formula	symmetry	case	functional	result	lab value
SrAlSi	P-6m2	-	PBEsol with the coupling to phonons	Sommerfeld coefficient γ 5.34 mJ/(mol K²)	SrAlSi (phase not stated): Sommerfeld coefficient 5.4 mJ/(mol K²)
B1 ZnO	-	-	PBEsol	mean linear thermal expansion coefficient at 300 K 13.81 10⁻⁶/K; mean Grüneisen parameter at 300 K 2.121; heat capacity at constant pressure at 300 K 44.24 J/(mol K); entropy at 298.15 K 48.28 J/(mol K)	ZnO (Fm-3m): linear thermal expansion coefficient 15.9 10⁻⁶/K (nanostructure, 298 K, X-ray powder diffraction); ZnO (P63mc): Grüneisen parameter 0.64 (298 K); ZnO (zincite, P63mc): heat capacity 40.25 J/(mol K) (298 K), standard entropy 43.9 J/(mol K) (298 K)
Pd	Fm-3m	-	PBE	mean linear thermal expansion coefficient at 300 K 12.19 10⁻⁶/K; mean Grüneisen parameter at 300 K 2.270; heat capacity at constant pressure at 300 K 25.93 J/(mol K); entropy at 298.15 K 37.93 J/(mol K)	linear thermal expansion coefficient 11.2 10⁻⁶/K, Grüneisen parameter 2.23 (derived from expansion, compressibility and heat capacity), heat capacity 26 J/(mol K) (300 K), standard entropy 37 J/(mol K)
Zr2TaCN2	I4/mmm	-	PBEsol, quasi-harmonic to first order, at constant pressure	heat capacity at constant pressure at 300 K by PBEsol 118.2 J/(mol K)	-
half-Heusler MgAuSn	-	-	PBEsol	lowest optical phonon at the zone centre (negative if imaginary) 132.9 cm⁻¹; mean linear thermal expansion coefficient at 300 K 14.06 10⁻⁶/K; mean Grüneisen parameter at 300 K 1.806; heat capacity at constant pressure at 300 K 74.07 J/(mol K); entropy at 298.15 K 117.51 J/(mol K)	-
KCl	-	at 8 GPa	PBEsol	heat capacity at constant pressure at 300 K 47.50 J/(mol K); entropy at 298.15 K 67.62 J/(mol K)	KCl (Fm-3m) at ambient pressure: heat capacity 51.3 J/(mol K) (298 K), standard entropy 82.59 J/(mol K) (298.15 K)
Li3NiCoO5	P-1	element: Li	PBEsol, harmonic	ratio of the lowest phonon gap's upper edge to its lower (1 if there is no gap) by PBEsol 1; zero-point energy by PBEsol 75.6 meV per atom; vibrational entropy at 298 K by PBEsol 137 J/(mol K); mean frequency of Li's vibrations by PBEsol 365 cm⁻¹; mean force constant of Li by PBEsol 57 N/m; root-mean-square displacement of Li along one axis at 0 K by PBEsol 0.0845 Å	-
InGa3As4	P-4m2	-	PBEsol	lowest optical phonon at the zone centre (negative if imaginary) 50.18 cm⁻¹; mean linear thermal expansion coefficient at 300 K 6.045 10⁻⁶/K; mean Grüneisen parameter at 300 K 0.732; heat capacity at constant pressure at 300 K 188.08 J/(mol K); entropy at 298.15 K 277.28 J/(mol K)	-